{"compound": "triclinic Mn-Fe-Pt-Ni compound Mn5FePt2Ni8", "space_group": "#2", "system": "-3% biaxial strain in the (001) plane", "method": "DFT (PBEsol)", "remark": "doubtful", "volume [Å³/atom]": 11.2}
{"compound": "orthorhombic sodium zinc oxide (Na2ZnO2)", "space_group": "#72", "method": "r2SCAN meta-GGA", "volume [Å³/atom]": 13.1}
{"compound": "cubic Sc-Zr-Ru-Cu compound ScZrRuCu", "space_group": "#216", "method": "r2SCAN meta-GGA", "volume [Å³/atom]": 17.0}
{"compound": "tetragonal mercury zinc oxide (HgZnO2)", "space_group": "#122", "method": "DFT-LDA", "remark": "doubtful: it relaxed to a cell whose proportions differ from the given one's by over 8%", "volume [Å³/atom]": 13.6}
{"compound": "tetragonal LaNiRhSnP", "space_group": "#129", "method": "r2SCAN meta-GGA", "volume [Å³/atom]": 18.0}
{"compound": "monoclinic barium strontium calcium telluride (Ba2SrCaTe4)", "space_group": "#10", "method": "DFT (PBEsol)", "volume [Å³/atom]": 37.6}
{"compound": "orthorhombic palladium gallium arsenide (Pd8GaAs2)", "space_group": "#71", "method": "r2SCAN meta-GGA", "volume [Å³/atom]": 15.3}
{"compound": "monoclinic ZnNiSb2O5", "space_group": "#14", "method": "r2SCAN+U+rVV10", "volume [Å³/atom]": 14.7}
{"compound": "monoclinic strontium thorium lithium sulfide (Sr2ThLi2S5)", "space_group": "#12", "method": "DFT (PBEsol)", "volume [Å³/atom]": 22.5}
{"compound": "C14H22CuN4", "space_group": "P-1", "measured": "volume 8.91 Å³/atom (173 K, diffraction)", "method": "r2SCAN+D3(BJ)", "volume [Å³/atom]": 8.1}
{"compound": "ZrV0.5Zn1.5", "space_group": "#227", "system": "chemically disordered alloy", "method": "r2SCAN meta-GGA", "volume [Å³/atom]": 16.8}
{"compound": "Cs2Na2TiTe4", "space_group": "C222", "method": "r2SCAN+rVV10", "volume [Å³/atom]": 41.3}
{"compound": "PdH", "space_group": "Fm-3m", "measured": "volume 8.52 Å³/atom (diffraction)", "method": "rev-vdW-DF2", "volume [Å³/atom]": 8.7}
{"compound": "orthorhombic Ti-Cu-Ga compound Ti2Cu2Ga3", "space_group": "#63", "method": "r2SCAN meta-GGA", "volume [Å³/atom]": 14.4}
{"compound": "tetragonal Tl2MgGeSe4", "space_group": "#121", "method": "r2SCAN+rVV10", "volume [Å³/atom]": 26.5}
{"compound": "monoclinic ytterbium tantalum fluoride (YbTaF7)", "space_group": "#11", "method": "r2SCAN meta-GGA", "volume [Å³/atom]": 12.1}
{"compound": "tetragonal Y-Zr-Ir-Al compound YZrIr2Al", "space_group": "#119", "method": "HSEsol+SOC", "volume [Å³/atom]": 19.3}
{"compound": "Zr4BN", "space_group": "Imma", "method": "r2SCAN meta-GGA", "volume [Å³/atom]": 17.6}
{"compound": "cubic Y-Rh-In compound YRh4In", "space_group": "#216", "method": "r2SCAN meta-GGA", "volume [Å³/atom]": 16.9}
{"compound": "cubic Mg-Cu compound MgCu3", "space_group": "#221", "method": "r2SCAN meta-GGA", "volume [Å³/atom]": 12.9}
{"compound": "YCmSe3", "space_group": "Cmcm", "method": "r2SCAN+rVV10", "volume [Å³/atom]": 26.2}
{"compound": "Y2AsO", "space_group": "R-3m", "method": "r2SCAN meta-GGA", "volume [Å³/atom]": 18.9}
{"compound": "Ba2Ir2In3", "space_group": "C2/m", "method": "r2SCAN meta-GGA", "volume [Å³/atom]": 26.3}
{"compound": "orthorhombic zinc tin oxide (Zn2SnO4)", "space_group": "#65", "method": "HSE06 hybrid DFT", "volume [Å³/atom]": 11.8}
{"compound": "C13H12Cl2N2OZn", "space_group": "P-1", "system": "at 2 GPa", "measured": "C13H12Cl2N2OZn (P-1) at ambient pressure: volume 11.85 Å³/atom (293 K, diffraction)", "method": "r2SCAN+D3(BJ)", "volume [Å³/atom]": 9.9}
{"compound": "hexagonal molybdenum nitride (MoN)", "space_group": "#194", "system": "-2.4% biaxial strain in the (11-20) plane", "measured": "unstrained MoN (P63mc): volume 10.01 Å³/atom (diffraction)", "method": "r2SCAN meta-GGA", "volume [Å³/atom]": 9.7}
{"compound": "tetragonal La3YSb4Te4", "space_group": "#99", "method": "r2SCAN+rVV10", "volume [Å³/atom]": 30.3}
{"compound": "rhombohedral Ti4C2ON", "space_group": "#166", "method": "r2SCAN meta-GGA", "volume [Å³/atom]": 9.9}
{"compound": "rhombohedral CaPbSSe", "space_group": "#160", "method": "r2SCAN meta-GGA", "volume [Å³/atom]": 26.6}
{"compound": "orthorhombic W-Mo-Rh-Pt compound WMoRhPt", "space_group": "#47", "method": "r2SCAN meta-GGA", "volume [Å³/atom]": 14.9}
{"compound": "Ru2IrSi3", "space_group": "P4/mmm", "method": "DFT (PBEsol)", "volume [Å³/atom]": 12.6}
{"compound": "monoclinic InGaAl4P2As4", "space_group": "#8", "method": "r2SCAN meta-GGA", "volume [Å³/atom]": 22.9}